First-principles data

| crystal | space group | system | experiment | method | result |
|---|---|---|---|---|---|
| YTlB2O6 | #148 | - | - | mBEEF | computed minimum direct band gap 3.366 eV |
| Bi2Se2IBr | #6 | uniaxial strain ∥ [001]: +0.8% | - | HSE06+D3 | computed minimum direct band gap 2.227 eV; strain energy 0.193 meV atom⁻¹; uniaxial stress σ (positive in tension) 0.240 GPa |
| IrPSe | #31 | lattice fixed to that of IrPTe | - | DFT (LDA) | computed minimum direct band gap 1.242 eV |
| lead strontium oxide (PbSr4O5) | #12 | lattice fixed to that of BaSr4O5 | - | hybrid DFT (HSE06) | computed minimum direct band gap 3.926 eV |
| cadmium magnesium selenide (Cd2MgSe3) | #71 | - | - | LAK | computed minimum direct band gap 0.759 eV |
| yttrium tantalate | #115 | pressure: 7.5 GPa | YTaO4 (C2/c) at ambient pressure: band gap 5.0 eV (transmittance) | HSE06@PBE | computed minimum direct band gap 4.824 eV |
| cesium vanadium chloride (CsVCl6) | #216 | - | - | LDA+SOC | computed minimum direct band gap 0.737 eV |
| LaCoPoO6 | #149 | - | - | hybrid DFT (HSE06) | computed minimum direct band gap 3.159 eV |
| BaScTe2F | #123 | - | - | mTASK | computed minimum direct band gap 1.268 eV |
| indium titanium fluoride (In2TiF6) | #12 | - | - | hybrid DFT (HSE06) | computed minimum direct band gap 2.213 eV; 50th-percentile optical transition energy 5.762 eV |
| C7H5IO2 | #4 | pressure: 3 GPa | - | HSE06+D3(BJ) | computed minimum direct band gap 2.714 eV; direction-averaged hole mass m_h (harmonic mean) 1.208 mₑ |
| ordered Ge0.75Si0.25 | #44 | - | - | hybrid DFT (HSE06) | computed minimum direct band gap 0.720 eV |
| ordered In0.2Al0.8Sb | #8 | lattice fixed to that of GaAl4Sb5 | - | hybrid DFT (HSE06) | computed minimum direct band gap 1.925 eV |
| ZrSn3S8 | Cm | - | - | HSE06+D3(BJ) | computed minimum direct band gap 1.633 eV |
| silicon carbide | #136 | uniaxial strain ∥ [100]: -1% | unstrained SiC (cubic, F-43m): smallest direct gap 6.0 eV (300 K) | hybrid DFT (HSE06) | computed minimum direct band gap 3.813 eV |
| sodium hexafluorotantalate | #132 | sheared by +4.5% between the [001] and [110] axes | - | DFT (r2SCAN) | computed minimum direct band gap 6.844 eV |
| scandium indium gallium nitride (Sc2In3GaN6) | #12 | - | - | hybrid DFT (HSE06) | computed minimum direct band gap 1.699 eV |
| defect chalcopyrite CdGa2S4 | I-4 | - | smallest direct gap 3.44 eV (direct, optical absorption) | B1WC | computed minimum direct band gap 3.219 eV |
| gallium(II) sulfide | #166 | - | GaS (3-layer polytype, R-3m): band gap 2.55 eV (film, room-temperature photoluminescence) | r²SCAN+D4 | computed minimum direct band gap 2.111 eV |
| Bi2Sb2S3Se3 | #160 | - | - | DD-RSH-CAM | computed minimum direct band gap 0.781 eV |
| K3TaSeTe3 | #160 | uniaxially strained by +1% along [0001], zero transverse strain | - | DFT-PBEsol | computed minimum direct band gap 1.264 eV |
| HgZn4STe4 | #160 | - | - | HSEsol | computed minimum direct band gap 0.657 eV |
| ZrSi2C3 | #44 | (100) biaxial strain, ε = -2.4% | - | B3LYP | computed minimum direct band gap 1.539 eV |
| cadmium stannate | #55 | (100) biaxial strain, ε = -2.4% | - | DD-r²SCANH | computed minimum direct band gap 3.005 eV |